compound	space group	case	method	theoretical band gap Eg [eV]	observed
TlInF4	P4/mmm	-	HSE06 hybrid DFT	5.44	-
ThCoSi3	I4mm	-	r2SCAN meta-GGA	0.00	-
ScInN2	R3m	-	r2SCAN0	3.26	-
KTiF3	I4/mcm	-	r2SCAN+rVV10	0.81	-
CaNi2Si2	I4/mmm	-	PW91	0.00	-
Re4OsAl4	I4/mmm	-	r2SCAN meta-GGA	0.00	-
AlTiBO5	P2_1	-	HSE06 hybrid DFT	4.48	-
antifluorite lithium sulphide	Fm-3m	under +3% shear between [110] and [001]	HSE06 hybrid DFT	4.30	-
Cs2ZrSeCl4	Cmcm	-	HSE06 hybrid DFT	2.13	-
NH4CdCl3	Pnma	-	HSE06 hybrid DFT	5.10	-
RbGeCl3 (rubidium germanium chloride)	P2_1/m	-	HSE06 hybrid DFT	4.70	optical gap = 3.9 eV (powder, UV-visible absorption edge)
In2CS	R3m	-	HSE03	0.33	-